Formula	Space group	Case	Theory	Result	experiment
In3AlAs4	P-43m	at 600 K	r2SCAN+rVV10	heat-carrier mean free path (median) 120 nm; median phonon group velocity (heat-carrying modes) 2.2 km s⁻¹; τ_median of heat-conducting phonons 52 ps	-
Ce2TlCs3S6	#12	-	r2SCAN+rVV10	b-axis hole effective mass 1.2 m₀; hole effective mass mh* at 8° from the (001) normal 1.3 m₀; mh at 8° to [100] 8.5 m₀	-
CuBr2·4H2O	P21/c	-	r2SCAN+rVV10	E_hull 0.0 meV/atom; cohesive energy per atom 3.42 eV atom⁻¹; mass density 2.95 g cm⁻³	-
Ti5Si2Bi2	#64	-	r2SCAN	volume 18.3 A^3/atom	-
Al3CaP3	#186	-	r2SCAN	mass density 2.40 g cm⁻³; cohesive energy per atom 4.12 eV atom⁻¹	-
germanium(IV) nitride (Ge3N4)	#159	calculated at 600 K	r2SCAN	upper cut-off frequency enclosing 50% of the integrated spectral thermal conductivity κ(ω) 76 cm^-1; upper cut-off frequency enclosing 90% of the integrated spectral thermal conductivity κ(ω) 209 cm^-1	-
PdTiSi	#62	-	r2SCAN	reflectivity at 450 nm 52 %; reflectivity at 550 nm 52 %; reflectivity at 633 nm 55 %; reflectivity at 650 nm 56 %	-
Cu2InF6	Pnnm	-	r2SCAN	electron effective mass along [001] 2.5 m₀; effective mass of electrons along the crystallographic a axis 50 m₀	-
Y2FeIr2	Immm	-	r2SCAN	absolute local spin moment on Fe including SOC 3.05 μ_B; absolute local spin moment on Ir including SOC 0.24 μ_B	-
C6H6AgNO3S	#14	-	r2SCAN+rVV10	me* (DOS) 2.8 m₀; conduction band effective density of states Nc at room temperature 1.2e+20 cm^-3; energy difference between the first and second conduction bands 0.17 eV; hole eff. mass 5.8 m₀; valence-band density-of-states effective mass 5.1 m₀; 300 K effective density of valence-band states NV 2.9e+20 cm^-3	-
BiPd4Se	#74	-	r2SCAN	minimum palladium–selenium bond distance d_min 2.57 angstrom; minimum palladium–bismuth bond distance d_min 2.78 angstrom	-
Nb6MoMn	I4/mmm	(101) surface, ending in Nb over Nb and Mn and, on the other side, ending in Nb over Mo	r2SCAN	averaged surface energy E_surf 2.59 J/m^2; half the trace of the mean surface stress tensor (tensile positive) 1.8 N/m	-
tetragonal AuCsBr3 perovskite	-	ε_biax = -2.4% in the (001) plane	r2SCAN	unit-cell parameter a 7.608 angstrom; c-axis lattice parameter 11.57 angstrom; mass density 5.650 g cm⁻³; average distance from each atom to its closest neighbor 2.748 angstrom; min. Au–1NN distance 2.466 angstrom; longest Au bond length in the first coordination shell 2.484 angstrom	unstrained AuCsBr3 (tetragonal distorted perovskite, I4/mmm): a = 7.787 Å (single crystal, 298 K, single-crystal X-ray diffraction)
BiPbO2F	#156	-	r2SCAN+rVV10	effective mass of electrons in the (001) plane 0.50 m₀; electron effective mass along [001] 0.35 m₀	-
Cd5SeS4	#160	-	r2SCAN+SOC	Seebeck coefficient at zero doping and 600 K with 1/τ(E) ∝ DOS(E) -933 μV/K; Seebeck coefficient at zero doping and 900 K with 1/τ(E) ∝ DOS(E) -634 μV/K	-
SrAu2Sn	Pnma	-	r2SCAN	minimum gold–tin bond distance d_min 2.72 angstrom; minimum strontium–gold bond distance d_min 3.25 angstrom	-